Q: What does DFT-LDA give for CdTe (space group R3m)?
A: The cell volume per atom is 33.6 Å3/atom.
As measured, CdTe (F-43m) has a volume of 34.01 Å³/atom (diffraction).